In the gas phase, gold (Au) has a first electron affinity of 2.31 eV as a free atom.

Mercury (Hg) has no positive first electron affinity: its atomic anion is unbound.

Thallium (Tl)'s first electron affinity is 0.32 eV.

Lead (Pb)'s first electron affinity is 0.36 eV.

The first electron affinity of bismuth (Bi) is 0.94 eV.

Tables give the first electron affinity of astatine (At) as 2.42 eV.